Calculated properties

Within r2SCAN meta-GGA, rutile ZnF2 (P4_2/mnm, No. 136) is found to have an electronic contribution to the dielectric constant of 2.42.
Within HSE06 hybrid DFT, TiTa2O6 (P4_2/mnm, No. 136) is found to have an electronic contribution to the dielectric constant of 7.93, a refractive index of 2.82, a birefringence of 0.748, a reflectance R (hν < Eg) of 0.227 and an αel of 17.7 Å³ per formula unit.
Within r2SCAN+U and HSE06, NaV2O4 (Pmmn) (remark: has imaginary modes) is found to have an electronic contribution to the dielectric constant of 4.85, a refractive index of 2.20, a birefringence of 0.982, a reflectance R (hν < Eg) of 0.141, an αel of 11.2 Å³ per formula unit and a frequency of the highest polar LO mode of 745 1/cm.
Within r2SCAN+U and HSE06, Fe3F8·2H2O (P-1, No. 2) is found to have an electronic contribution to the dielectric constant of 2.50, a phonon contribution to the static permittivity of 4.30, a refractive index of 1.58, a birefringence of 0.091, a reflectance R (hν < Eg) of 0.051 and an αel of 14.7 Å³ per formula unit.
Within r2SCAN+U+rVV10 and HSE06, VOBr (Pmmn) is found to have an electronic contribution to the dielectric constant of 4.32, a phonon contribution to the static permittivity of 4.03, a refractive index of 2.08, a birefringence of 0.246, a reflectance R (hν < Eg) of 0.123 and an αel of 6.78 Å³ per formula unit.
CsEuAsS3 (P2_1/c, No. 14) was studied in r2SCAN+rVV10 and HSE06, where its electronic contribution to the dielectric constant equals 4.60, its phonon contribution to the static permittivity equals 5.64, its refractive index equals 2.15, its birefringence equals 0.103, its reflectance R (hν < Eg) equals 0.133 and its αel equals 21.7 Å³ per formula unit.
MgGe2Se3 (Immm, No. 71) was studied in r2SCAN meta-GGA (remark: has imaginary modes), where its electronic contribution to the dielectric constant equals 21.8, its refractive index equals 4.67, its birefringence equals 1.383, its reflectance R (hν < Eg) equals 0.419, its αel equals 27.4 Å³ per formula unit and its frequency of the highest polar LO mode equals 248 1/cm.
tetradymite (Bi2Te2S) (R-3m, No. 166) was studied in r2SCAN meta-GGA, where its electronic contribution to the dielectric constant equals 17.08.
Ca2NiTe4O10Cl2 (P-1, No. 2) was studied in r2SCAN+U and HSE06, where its electronic contribution to the dielectric constant equals 3.74, its phonon contribution to the static permittivity equals 11.5, its refractive index equals 1.93, its birefringence equals 0.222, its reflectance R (hν < Eg) equals 0.101 and its αel equals 35.9 Å³ per formula unit.
Within r2SCAN+rVV10 with independent particles and r2SCAN+rVV10's gap, stibnite Sb2S3 (Pnma) (on the r2SCAN+rVV10 structure) is found to have an electronic contribution to the dielectric constant of 12.4. In the lab, it shows an electronic permittivity of 7.2 (in the basal plane, 320 K, infrared reflectance).
MgHfO3 (Cmcm, No. 63) was studied in r2SCAN meta-GGA (remark: has imaginary modes), where its electronic contribution to the dielectric constant equals 4.00, its refractive index equals 2.00, its birefringence equals 0.053, its reflectance R (hν < Eg) equals 0.111, its αel equals 7.01 Å³ per formula unit and its frequency of the highest polar LO mode equals 786 1/cm.
K2MnU3O11 (R-3c, No. 167) was studied in HSE06 hybrid DFT, where its electronic contribution to the dielectric constant equals 4.28, its refractive index equals 2.07, its birefringence equals 0.160, its reflectance R (hν < Eg) equals 0.121 and its αel equals 31.1 Å³ per formula unit.
Within HSE06 hybrid DFT, perovskite ErCrO3 is found to have an electronic contribution to the dielectric constant of 4.59, a refractive index of 2.14, a birefringence of 0.038, a reflectance R (hν < Eg) of 0.132 and an αel of 6.97 Å³ per formula unit.
HoCrTeO6 (P-31c) was studied in r2SCAN+U and HSE06, where its electronic contribution to the dielectric constant equals 3.81, its phonon contribution to the static permittivity equals 8.05, its refractive index equals 1.95, its birefringence equals 0.155, its reflectance R (hν < Eg) equals 0.104 and its αel equals 12.6 Å³ per formula unit.
Ag2MgGeS4 (I-4, No. 82) was studied in HSE06 hybrid DFT, where its electronic contribution to the dielectric constant equals 5.26, its refractive index equals 2.29, its birefringence equals 0.050, its reflectance R (hν < Eg) equals 0.154 and its αel equals 25.1 Å³ per formula unit.
Within HSE06 hybrid DFT, Mg2FeO4 (Cmmm, No. 65) is found to have an electronic contribution to the dielectric constant of 4.33, a refractive index of 2.08, a birefringence of 0.663, a reflectance R (hν < Eg) of 0.123 and an αel of 8.95 Å³ per formula unit.
Within HSE06 hybrid DFT, Sr5OS4 (I4, No. 79) is found to have an electronic contribution to the dielectric constant of 4.09, a refractive index of 2.02, a birefringence of 0.001, a reflectance R (hν < Eg) of 0.115 and an αel of 30.7 Å³ per formula unit.
Within HSE06 hybrid DFT, pyrochlore Nd2Tc2O7 is found to have an electronic contribution to the dielectric constant of 5.35, a refractive index of 2.31, a birefringence of 0.000, a reflectance R (hν < Eg) of 0.157 and an αel of 20.2 Å³ per formula unit.
Within r2SCAN meta-GGA, fergusonite TbNbO4 is found to have an electronic contribution to the dielectric constant of 4.49, a phonon contribution to the static permittivity of 15.0, a refractive index of 2.12, a birefringence of 0.114, a reflectance R (hν < Eg) of 0.129 and an αel of 9.56 Å³ per formula unit.
Within r2SCAN and r2SCAN+rVV10, BaBi2SnS6 (R3, No. 146) is found to have an electronic contribution to the dielectric constant of 9.43, a phonon contribution to the static permittivity of 30.0, a refractive index of 3.07, a birefringence of 0.009, a reflectance R (hν < Eg) of 0.259 and an αel of 48.0 Å³ per formula unit.
Within HSE06 hybrid DFT, CaSc2S4 (Pnma) is found to have an electronic contribution to the dielectric constant of 6.19, a refractive index of 2.49, a birefringence of 0.090, a reflectance R (hν < Eg) of 0.182 and an αel of 22.0 Å³ per formula unit.
α-SnS was studied in PBE0, where its electronic contribution to the dielectric constant equals 10.5. When it is measured, the electronic permittivity is 14 (single crystal, along c, 300 K, oscillator fit to polarised far-infrared reflectivity).
KNaMg2Si4O10F2 (C2/m, No. 12) was studied in HSE06 hybrid DFT, where its electronic contribution to the dielectric constant equals 2.33, its refractive index equals 1.53, its birefringence equals 0.025, its reflectance R (hν < Eg) equals 0.043 and its αel equals 17.7 Å³ per formula unit.
Within r2SCAN meta-GGA, CaMo2O7 (P21) is found to have an electronic contribution to the dielectric constant of 2.78, a phonon contribution to the static permittivity of 3.01, a refractive index of 1.67, a birefringence of 0.101, a reflectance R (hν < Eg) of 0.062 and an αel of 16.4 Å³ per formula unit.